Calculated properties

With PBEsol, we obtain for rutile GeO2 in P42/mnm (+1% biaxial strain in the (001) plane) a static dielectric constant of 14.8. In the lab, unstrained GeO2 (P42/mnm) shows a static permittivity of 14.5 (single crystal, in the basal plane, infrared reflectance). With r2SCAN+rVV10, we obtain for monoclinic Ir3SbS4 in C2, monoclinic a volume of 16.9 Å³ per atom. Calculations on tetragonal K2PtH4 in P42/mnm, tetragonal with r2SCAN+rVV10 yield a change of the mean refractive index with pressure of 21.53 10⁻³ per GPa, a largest stress-optic coefficient of 7.1 per TPa, a largest acousto-optic figure of merit for longitudinal sound of 12.48 10⁻¹⁵ s³/kg and a largest Brillouin figure n⁷p²/ρv of 113.8 10⁻⁹ m² s/kg. With G0W0@r2SCAN (with r2SCAN's spin-orbit coupling added), we obtain for RaAgTeF in P4/nmm a calculated least direct gap by G0W0 with spin-orbit coupling of 2.29 eV and a calculated excess of the least direct gap over the band gap by G0W0 with spin-orbit coupling of 0.00 eV.